Simulation summary

Zn4SSeTe2 (space group I-42m) by hybrid DFT (HSE06) => hole eff. mass (directional harmonic avg.) 0.280 m0
LuCuO₂ (space group R-3m) by DFT (LDA) (remark: doubtful) => hole eff. mass (directional harmonic avg.) 1.304 m0
SrCaGeO₄ (space group Cmcm) by DFT (PBEsol) (remark: doubtful) => hole eff. mass (directional harmonic avg.) 1.261 m0
BaPb₂I₆ (space group R-3m) by DFT (r2SCAN) => hole eff. mass (directional harmonic avg.) 2.003 m0
CdBi₂HfO₆ (space group R3) by r2SCAN-L (remark: doubtful) => hole eff. mass (directional harmonic avg.) 2.010 m0
cubic barium metatitanate, -2.4% biaxial strain in the (001) plane, other dimensions held by DFT (PBEsol) (remark: doubtful) => hole eff. mass (directional harmonic avg.) 1.115 m0
Ca₃MgAs₂N₆ (space group P1) by DFT (PBEsol) (remark: doubtful) => hole eff. mass (directional harmonic avg.) 3.233 m0
In₃Al₂PAs₄ (space group R3m) by mTASK => hole eff. mass (directional harmonic avg.) 0.223 m0
La2GaCu3O6 (space group C2/m) by vdW-DF-cx (remark: doubtful) => hole eff. mass (directional harmonic avg.) 2.939 m0
Sr₂MoCdO₆ (space group Fm-3m), on the lattice of Sr2UCdO6 by DFT (r2SCAN) (remark: doubtful) => hole eff. mass (directional harmonic avg.) 1.762 m0
Al₅PAs₂Sb₂ (space group Imm2) by DFT (r2SCAN) => hole eff. mass (directional harmonic avg.) 0.352 m0
Tl₂CdZnF₆ (space group Fm-3m) by DFT (r2SCAN) (remark: doubtful) => hole eff. mass (directional harmonic avg.) 1.983 m0
C10H10O2S2 (space group C2/c), -1.5% biaxial strain in the (010) plane by rVV10 (remark: doubtful) => hole eff. mass (directional harmonic avg.) 8.289 m0
scheelite-type yttrium orthoarsenate by AK13 (remark: doubtful) => hole eff. mass (directional harmonic avg.) 2.489 m0
tungsten(IV) sulfide (space group P-6m2), +1.5% biaxial strain in the (0001) plane by r2SCAN+D3(BJ) => hole eff. mass (directional harmonic avg.) 0.647 m0, strain energy Es 7.523 meV/atom, mean in-plane normal stress in the tension-positive convention 4.335 GPa; vs experiment: WS2 (single layer, P63/mmc): hole mass = 0.4 m_e (monolayer, film, 110 K, ARPES)
Bi₅Sb₃O₁₄ (space group P-1) by DFT (PBEsol) (remark: doubtful) => hole eff. mass (directional harmonic avg.) 1.843 m0
Mg3BAsO3 (space group P63/mmc) by SOGGA => hole eff. mass (directional harmonic avg.) 0.184 m0
C20Br14N4 (space group P-1), at 3 GPa by r2SCAN+D3(BJ) (remark: doubtful) => hole eff. mass (directional harmonic avg.) 1.745 m0
MgBePbGeP4 (space group I-4) by GLLB-SC => hole eff. mass (directional harmonic avg.) 0.252 m0
Pb₃Sn₂SSe₄ (space group R3m) by mTASK (remark: doubtful) => hole eff. mass (directional harmonic avg.) 0.117 m0
zinc metasilicate (space group R-3c) by DFT (r2SCAN) => hole eff. mass (directional harmonic avg.) 2.028 m0
C2H7N3S2 (space group P-1), at 2 GPa by HSE06+D3(BJ) (remark: doubtful) => hole eff. mass (directional harmonic avg.) 4.139 m0
Mg₂CdZnSe₄ (space group Cm) by BLYP+D3 => hole eff. mass (directional harmonic avg.) 0.406 m0
CaAgSCl (space group R3m) by DFT (LDA) (remark: doubtful) => hole eff. mass (directional harmonic avg.) 0.611 m0
CsSn2Br5 (space group I4/mcm), -3% uniaxial strain along [110] by DFT (r2SCAN) (remark: doubtful) => hole eff. mass (directional harmonic avg.) 1.923 m0
Pb5SSe3Te (space group I4mm) by DFT (r2SCAN) => hole eff. mass (directional harmonic avg.) 0.277 m0
filled beta-cristobalite-type CsTaN2 (space group Fd-3m) by LAK (remark: doubtful) => hole eff. mass (directional harmonic avg.) 0.548 m0
NaP₃O₄Br₂ (space group Amm2) by DFT (r2SCAN) (remark: doubtful) => hole eff. mass (directional harmonic avg.) 0.816 m0
K₂Na₂Ag₂SbBi (space group Pm) by DFT (LDA) => hole eff. mass (directional harmonic avg.) 0.598 m0, Na₄Ag₂SbBi–K₄Ag₂SbBi mixing energy (Amm2 endmembers as reference) 26.71 meV/atom
CsRb4Cl5 (space group Immm) by HSE12s (remark: doubtful) => hole eff. mass (directional harmonic avg.) 1.605 m0
Cu4Mg2SiGeSe4S4 (space group Amm2) by DFT (LDA) => hole eff. mass (directional harmonic avg.) 0.395 m0
Li₂GaAlSe₄ (space group I-42m) by DFT (r2SCAN) (remark: doubtful) => hole eff. mass (directional harmonic avg.) 1.097 m0